Computed values

DFT (r2SCAN) run on MgPdCuGa in F-43m finished: energy above hull = 43 meV/atom, cohesive energy = 3.56 eV/atom, states at Fermi level = 0.29 per eV per atom, unenhanced Sommerfeld coefficient = 2.72 mJ/(mol K²), density = 7.61 g/cm³
r2SCAN+rVV10, harmonic run on rhombohedral AsBi3Te6 in R3m finished: ratio of the lowest phonon gap's upper edge to its lower (1 if there is no gap) by r2SCAN = 1, zero-point energy by r2SCAN = 15.8 meV per atom, vibrational entropy at 298 K by r2SCAN = 498 J/(mol K)
DFT (r2SCAN) run on orthorhombic titanium nitride (Ti4N3) in Cmmm finished: isochoric heat capacity (50 K) = 7.0 J/(mol K), isochoric heat capacity (100 K) = 39.2 J/(mol K), isochoric heat capacity (200 K) = 97.3 J/(mol K), isochoric heat capacity (298 K) = 128.8 J/(mol K), isochoric heat capacity (600 K) = 161.0 J/(mol K), isochoric heat capacity (1000 K) = 169.4 J/(mol K)
DFT (r2SCAN) run on cubic calcium iridium oxide (Ca2Ir3O9) in Im-3 finished: energy above hull = 65 meV/atom, cohesive energy = 5.20 eV/atom, states at Fermi level = 0.23 per eV per atom, unenhanced Sommerfeld coefficient = 7.7 mJ/(mol K²), density = 6.76 g/cm³, formation energy with spin-orbit coupling = -1.575 eV/atom
DFT (r2SCAN) run on monoclinic titanium phosphide (TiP4) in C2/c finished: cohesive energy = 4.13 eV/atom, states at Fermi level = 0.36 per eV per atom, unenhanced Sommerfeld coefficient = 4.20 mJ/(mol K²), density = 3.29 g/cm³
DFT (r2SCAN) run on Y4GeCBi in Cmcm finished: energy above hull = 30 meV/atom, cohesive energy = 5.12 eV/atom, states at Fermi level = 0.55 per eV per atom, unenhanced Sommerfeld coefficient = 9.03 mJ/(mol K²), density = 6.10 g/cm³, formation energy with spin-orbit coupling = -0.790 eV/atom
r2SCAN+rVV10, harmonic run on chalcopyrite CuGaTe2 in I-42d finished: top of the phonon spectrum by r2SCAN = 220 cm⁻¹, vibrational entropy at 298 K by r2SCAN = 158.8 J/(mol K), most imaginary phonon (negative, or 0 if there is none) by r2SCAN = 0 cm⁻¹, root-mean-square displacement of Te along one axis at 0 K by r2SCAN = 0.0385 Å, mean frequency of Te's vibrations by r2SCAN = 121 cm⁻¹, mean force constant of Te by r2SCAN = 136 N/m
PET-OMat, harmonic, at constant volume, on a structure that the potential relaxed and DFT didn't run on trigonal strontium tantalum phosphide (Sr4TaP) in P-3m1 finished: harmonic heat capacity at 298 K by a learned potential = 145.8 J/(mol K)
DFT (r2SCAN) run on tetragonal Mn-Rh-Pt compound MnRh2Pt in P4/mmm finished: energy above hull = 34 meV/atom, cohesive energy = 5.29 eV/atom, states at Fermi level = 0.69 per eV per atom, unenhanced Sommerfeld coefficient = 6.56 mJ/(mol K²), density = 13.39 g/cm³, formation energy with spin-orbit coupling = -0.344 eV/atom
DFT (r2SCAN) run on monoclinic titanium nickel phosphide (Ti3Ni5P4) in Pm finished: energy above hull = 9 meV/atom, cohesive energy = 5.21 eV/atom, states at Fermi level = 0.46 per eV per atom, unenhanced Sommerfeld coefficient = 13.0 mJ/(mol K²), density = 6.47 g/cm³
DFT (r2SCAN) run on tetragonal strontium palladium arsenide (SrPd3As) in P4/nmm finished: energy above hull = 0.0 meV/atom, cohesive energy = 4.15 eV/atom, states at Fermi level = 0.49 per eV per atom, unenhanced Sommerfeld coefficient = 5.75 mJ/(mol K²), density = 8.17 g/cm³
DFT (r2SCAN) run on LiErGe in P-62m finished: energy above hull = 0.0 meV/atom, states at Fermi level = 0.04 per eV per atom, unenhanced Sommerfeld coefficient = 0.30 mJ/(mol K²), density = 6.93 g/cm³
first-order quasi-harmonic phonons in HSE06 (with r2SCAN's k-mesh correction) run on α-PbO2-type GeO2 in Pbcn finished: mean linear thermal expansion at 300 K by HSE06 = 5.0 10⁻⁶/K, mean linear thermal expansion from 300 to 1000 K by HSE06 = 6.6 10⁻⁶/K, mean Grüneisen parameter at 300 K by HSE06 = 1.26, thermal pressure coefficient at 300 K by HSE06 = 3.85 MPa/K, Reuss bulk modulus at 300 K by HSE06 = 255.7 GPa, heat capacity at constant pressure at 300 K by HSE06 = 50.7 J/(mol K); vs measured: bulk modulus = 256 GPa (powder, diamond-anvil X-ray diffraction); GeO2 (amorphous): linear thermal expansion coefficient = 7.6 10⁻⁶/K (298 to 573 K), Grüneisen parameter = 0.2 (293 K); GeO2 (phase not stated): heat capacity = 52.1 J/(mol K) (298 K)
DFT (r2SCAN) run on triclinic Sr-Au-Al compound SrAu6Al3 in P1 finished: energy above hull = 74 meV/atom, cohesive energy = 3.77 eV/atom, states at Fermi level = 0.30 per eV per atom, unenhanced Sommerfeld coefficient = 7.0 mJ/(mol K²), density = 11.08 g/cm³, formation energy with spin-orbit coupling = -0.473 eV/atom
DFT (r2SCAN) run on tetragonal Hf-Co-Ga compound HfCoGa5 in P4/mmm finished: energy above hull = 0.0 meV/atom, cohesive energy = 3.96 eV/atom, states at Fermi level = 0.32 per eV per atom, unenhanced Sommerfeld coefficient = 5.32 mJ/(mol K²), density = 8.88 g/cm³, formation energy with spin-orbit coupling = -0.344 eV/atom
DFT (r2SCAN) run on triclinic Nb18O50P3 in P1 finished: energy above hull = 53 meV/atom, cohesive energy = 6.54 eV/atom, states at Fermi level = 0.13 per eV per atom, unenhanced Sommerfeld coefficient = 21.3 mJ/(mol K²), density = 4.41 g/cm³
DFT (r2SCAN) run on orthorhombic magnesium scandium hafnium nitride (MgScHf2N4) in Imma finished: energy above hull = 13 meV/atom, cohesive energy = 6.59 eV/atom, states at Fermi level = 0.14 per eV per atom, unenhanced Sommerfeld coefficient = 2.72 mJ/(mol K²), density = 8.84 g/cm³, formation energy with spin-orbit coupling = -1.883 eV/atom
DFT (r2SCAN) run on monoclinic yttrium rhodium arsenide (Y3Rh7As4) in C2/m finished: energy above hull = 0.0 meV/atom, cohesive energy = 5.41 eV/atom, states at Fermi level = 0.59 per eV per atom, unenhanced Sommerfeld coefficient = 19.5 mJ/(mol K²), density = 9.08 g/cm³
DFT (r2SCAN) run on orthorhombic lutetium manganese germanide (LuMnGe2) in Cmmm finished: energy above hull = 0.0 meV/atom, cohesive energy = 4.38 eV/atom, states at Fermi level = 0.34 per eV per atom, unenhanced Sommerfeld coefficient = 3.20 mJ/(mol K²), density = 8.72 g/cm³
DFT (r2SCAN) run on MoFe4Al3 in P4/mmm finished: energy above hull = 105 meV/atom, cohesive energy = 4.53 eV/atom, states at Fermi level = 0.56 per eV per atom, unenhanced Sommerfeld coefficient = 10.56 mJ/(mol K²), density = 6.48 g/cm³
DFT (r2SCAN) run on orthorhombic Au4GeInSb2 in Fmmm finished: energy above hull = 91 meV/atom, cohesive energy = 3.14 eV/atom, states at Fermi level = 0.48 per eV per atom, unenhanced Sommerfeld coefficient = 9.04 mJ/(mol K²), density = 11.37 g/cm³, formation energy with spin-orbit coupling = -0.009 eV/atom
PBEsol+DMFT run on Co2AuSn in P4/mmm finished: electronic heat capacity coefficient γ = 35.688 mJ/(mol K²)
DFT (r2SCAN) run on monoclinic C2OZr4 in C2/m finished: energy above hull = 55 meV/atom, cohesive energy = 7.26 eV/atom, states at Fermi level = 0.35 per eV per atom, unenhanced Sommerfeld coefficient = 5.81 mJ/(mol K²), density = 6.61 g/cm³
DFT (r2SCAN) run on monoclinic rubidium dichromate (Rb2Cr2O7) in C2/c finished: isochoric heat capacity (50 K) = 78 J/(mol K), isochoric heat capacity (100 K) = 125 J/(mol K), isochoric heat capacity (200 K) = 177 J/(mol K), isochoric heat capacity (298 K) = 206 J/(mol K), isochoric heat capacity (600 K) = 248 J/(mol K), isochoric heat capacity (1000 K) = 264 J/(mol K)
r2SCAN, harmonic, at constant volume run on orthorhombic scandium rhodium silicide (Sc3Rh2Si3) in Cmcm finished: harmonic heat capacity at 298 K by r2SCAN = 178.4 J/(mol K)
DFT (r2SCAN) run on hexagonal CHf2Te in P63/mmc finished: energy above hull = 23 meV/atom, cohesive energy = 6.59 eV/atom, states at Fermi level = 0.18 per eV per atom, unenhanced Sommerfeld coefficient = 1.68 mJ/(mol K²), density = 11.74 g/cm³, formation energy with spin-orbit coupling = -0.935 eV/atom
r2SCAN+rVV10, harmonic run on ScInSe2 in R-3m finished: ratio of the lowest phonon gap's upper edge to its lower (1 if there is no gap) by r2SCAN = 1, zero-point energy by r2SCAN = 23.1 meV per atom, vibrational entropy at 298 K by r2SCAN = 170.4 J/(mol K)
PBEsol+DMFT run on (100) tetragonal Ta-Co compound TaCo3 surface in I4/mmm, 5.4 Å slab finished: electronic heat capacity coefficient γ = 47.92 mJ/(mol K²)
PET-OMAD-S (machine-learned potential) run on trigonal CGaNSi in P3m1 finished: entropy at 298.15 K = 50.76 J/(mol K)
DFT (r2SCAN) run on tetragonal calcium platinum copper silicide (CaPtCuSi2) in I-4m2 finished: energy above hull = 13 meV/atom, cohesive energy = 4.91 eV/atom, states at Fermi level = 0.42 per eV per atom, unenhanced Sommerfeld coefficient = 4.95 mJ/(mol K²), density = 7.04 g/cm³, formation energy with spin-orbit coupling = -0.707 eV/atom
DFT (r2SCAN) run on hexagonal strontium calcium gallium silicide (SrCaGa2Si2) in P63/mmc finished: energy above hull = 0.0 meV/atom, cohesive energy = 3.69 eV/atom, states at Fermi level = 0.41 per eV per atom, unenhanced Sommerfeld coefficient = 5.88 mJ/(mol K²), density = 3.95 g/cm³
r2SCAN+rVV10 run on orthorhombic bismuth oxyfluoride (BiOF) in Pnma finished: vibrational entropy (50 K) = 10.5 J/(mol K), vibrational entropy (100 K) = 30.3 J/(mol K), vibrational entropy (200 K) = 63.9 J/(mol K), vibrational entropy (298 K) = 88.5 J/(mol K), vibrational entropy (600 K) = 137.4 J/(mol K), vibrational entropy (1000 K) = 174.6 J/(mol K)